formula & symmetry & system & experiment & functional & result \\
\hline
Na4Cu3Cr6S12 & P1 & transition: Curie & - & r²SCAN+rVV10 fit to orders, Monte Carlo & T_C from J_ij fitted to energies of spin configurations 116 K \\
Li3P & Fm-3m & - & Li3P (P63/mmc): volume 14.63 Å³/atom (167 K, diffraction) & GGA-PBEsol & V/N 13 A^3/atom \\
NbSi2N4 & P6_3/mmc & - & - & r2SCAN meta-GGA & density 4.50 g/cm3; decomposition energy (negative if stable) 109 meV/atom; cohesive energy (E_coh) 6.14 eV per atom; density of states at the Fermi level 0.11 per eV per atom \\
D022 TiAl3 & I4/mmm & +1.5% biaxial strain in the (001) plane, other dimensions held & - & SevenNet-l3i5 (machine-learned potential) & minimum optical phonon frequency ω_min at the Γ point (imaginary modes negative) 166.4 cm-1 \\